We ran r²SCAN+U on VTaMg2O6 (space group R3) (at 600 kelvin) and found that its lattice thermal conductivity (k_L) is 3.5 W m⁻¹ K⁻¹, its isotopically pure κ_ph is 3.5 W m⁻¹ K⁻¹, its phonon thermal conductivity κ_ph in grains of size 100 nm is 2.8 W m⁻¹ K⁻¹, its lattice contribution to the thermal diffusivity is 0.98 mm²/s, its ρc_v is 3.62 MJ/(m³ K) and its heat-capacity-weighted mean anharmonic linewidth relative to frequency (%) is 4.9.

We ran r²SCAN+rVV10 on TiRbSe2S (space group P-1) and found that its conduction-band density-of-states effective mass is 4.1 mₑ, its electron effective density of states (Nc) at 300 K is 2.1e+20 cm⁻³, its energy separation to the next conduction band is 0.16 eV, its effective mass (holes) is 0.90 mₑ, its hole density-of-states effective mass is 1.4 mₑ and its effective valence band density of states (300 K) is 4e+19 cm⁻³.

When ZrGeO4 (space group C2221) is calculated with rigid-ion Morse (force field), the bulk modulus is 101 GPa. Experimentally, ZrGeO4 (I41/a) has a bulk modulus of 238 GPa (high-pressure angle-dispersive powder X-ray diffraction).

We ran r²SCAN+rVV10 on CuAgTl2Se4 (space group I-4) and found that its single-crystal elastic constant C16 is -0.6 GPa.

We ran HSE06 hybrid DFT on Ta2NbMoTe8 (space group Imm2) and found that its theoretical energy gap is 0.28 eV.

When Zn3MgS2Te2 (space group R3m) is calculated with GGA-PBEsol, the min. optical phonon freq. at Γ (imag. as negative) is 26.99 cm^-1.

We ran r²SCAN+rVV10 on TaSe2 (space group P-1) and found that its monolayer EA is 4.97 eV, its net moment μ_net of the free-standing layer is 0.08 μB per formula unit, its layer thickness between outermost atomic planes is 3.56 Å, its strain ε of the layer when freed from the bulk is 0.0 %, its bulk interlayer spacing is 6.37 Å and its closest atomic contact between neighboring layers is 3.52 Å.

When the (11-1) facet of TeS4O14 (space group P21/c) is calculated with r²SCAN+rVV10, the surface ionization energy is 9.28 eV.

We ran r²SCAN+SOC on valence-band holes in Nb4Sr5O15 (space group P-3m1) and found that its peak relaxation-time-normalized power factor at 300 K is 13 ×10¹⁰ W/(m K² s), its peak relaxation-time-normalized power factor at 600 K is 24 ×10¹⁰ W/(m K² s) and its peak relaxation-time-normalized power factor at 900 K is 28 ×10¹⁰ W/(m K² s).

We ran r2SCAN meta-GGA on LiBC7 (space group Pnma) and found that its crystallographic density D_x is 2.06 g/cm³, its signed distance to the hull of all other phases (positive above) is 66 meV/atom and its cohesion energy is 6.87 eV atom⁻¹.

We ran r²SCAN+rVV10 shifted to the HSE06 gap on HoCe2K3S6 (space group C2/m) and found that its RI (λ = 589 nm, ⊥ ab plane) is 1.99, its n (E ∥ a, λ = 589 nm) is 2.10 and its refractive index at 589 nm for light polarized along b is 2.10.

We ran PET-OMat-S (machine-learned potential) on Zr2V2Se7Te (space group Pm) (remark: doubtful: it includes the strain energy of another functional's geometry) and found that its formation energy per atom is -0.92 eV atom⁻¹.